Calculated properties

With r2SCAN+rVV10, we obtain for the (100) surface of ZnAl₂Te₂Se₂ (#5) a γ_surf of 0.61 J/m².
Calculations on RbGaP₂ (#4) (temperature: 900, bands: hse06, carriers: holes, doping: 19) with strained cells' stresses (r2SCAN) yield a longitudinal elastic constant supplied to AMSET of 62 GPa.
Calculations on a selenium antisite on the silicon site in SiAs₄Se₈ (#216) with r2SCAN+rVV10 with HSE06 band edges yield a 0–0 transition energy for hole capture starting from charge state -2 of 0.52 eV, a Franck-Condon shift dFC for capture of a hole by a center of charge -2 of 0.36 eV, an average phonon energy for hole capture in charge state -2 of 9 meV, a HR factor S, lower limit (h⁺ capture, charge state -2) of 42.0 and a classical barrier height Eb for nonradiative h⁺ capture at q = -2 of 0.02 eV.
Calculations on a neutral vacant aluminum site in Y₂InAlN₄ (#6) (32-atom cell, from the pure elements) with MACE-MPA-0+D3(BJ) (machine-learned potential) yield a formation enthalpy of 6.01 eV.
With r2SCAN, we obtain for Ca₂Ag₁₂Ga₅ (#166) a reflectivity (450 nm) of 64 %, a reflectivity (550 nm) of 76 %, a reflectivity (633 nm) of 79 % and a reflectivity (650 nm) of 79 %.
With HSE06 + SOC, we obtain for negative charge carriers (e⁻) in SiS2-type beryllium chloride a Seebeck coefficient (1e+18 cm⁻³ doping, 600 K) of -542 uV/K, a Seebeck coefficient (1e+19 cm⁻³ doping, 600 K) of -347 uV/K, a Seebeck coefficient (1e+20 cm⁻³ doping, 600 K) of -177 uV/K and a Seebeck coefficient (1e+21 cm⁻³ doping, 600 K) of -72 uV/K.
With r2SCAN, we obtain for TaNi4 (I4/m) a bulk modulus K of 236 GPa.
Calculations on orthorhombic Nd₂NiO₄ (#64) with r2SCAN+U (remark: 4f moments left out) yield a largest atomic magnetic moment of 1.61 μ_B, a Js of 0.00 T and an energy change from FM to the most stable non-FM ordering of -120 meV per magnetic atom. In experiments on Nd2NiO4 (P42/ncm), the ordered moment is 3.2 μB (for Nd, at 1.5 K, by neutron diffraction, on a polycrystal).
Calculations on Hf₂ON₂ (#1) with r2SCAN yield a longitudinal e_max of 0.28 C/m2, a maximum longitudinal piezoelectric strain coefficient of 1.2 pC/N, a max. shear d coefficient of 2.2 pC/N, a hydrostatic charge coefficient dh (absolute value) of 0.3 pC/N, a maximum longitudinal piezoelectric voltage coefficient of 5.4 mV m/N and a largest squared thickness coupling factor of 0.1 %.
With r2SCAN, we obtain for HfTiCSe (#164) a nearest-neighbour Ti–C distance of 2.21 Å, a nearest-neighbour Hf–C distance of 2.28 Å and a nearest-neighbour Ti–Se distance of 2.66 Å.
With HSE06 + SOC, we obtain for negative charge carriers (e⁻) in indium niobate (#12) a Seebeck coefficient (1e+18 cm⁻³ doping, 900 K) of -801 uV/K, a Seebeck coefficient (1e+19 cm⁻³ doping, 900 K) of -602 uV/K, a Seebeck coefficient (1e+20 cm⁻³ doping, 900 K) of -404 uV/K and a Seebeck coefficient (1e+21 cm⁻³ doping, 900 K) of -204 uV/K.
With r2SCAN+rVV10, we obtain for Ba₃BiO₃Cl₃ (#62) an rms atomic displacement of barium per Cartesian direction at 0 K of 0.040 Å, an rms atomic displacement of bismuth per Cartesian direction at 0 K of 0.035 Å, an rms atomic displacement of oxygen per Cartesian direction at 0 K of 0.063 Å and an rms atomic displacement of chlorine per Cartesian direction at 0 K of 0.065 Å.
With PBEsol, we obtain for a (100) surface slab of LaZnAs₂ (about 8 Å thick (on the ordered crystal's own axes), with Cd for the outermost Zn) an average nearest-neighbour interatomic distance of 2.650 Å, a thickness d from the bottommost to the topmost atom of 7.772 Å and a first-neighbor distance from a substitutional site to the film's host atoms of 2.650 Å.
With LDA, we obtain for MgHgBeS₃ (#44) an electron effective mass of 0.20 m_e.
Calculations on Al2Si2O7 (C2/c) with HSE06 yield a calculated minimum direct band gap of 7.19 eV.
Calculations on a sheet of Hf2Pt3S7Se3 (Cm) (1 layer) with rVV10 (remark: doubtful) yield an E_vac − E_CBM of 4.94 eV.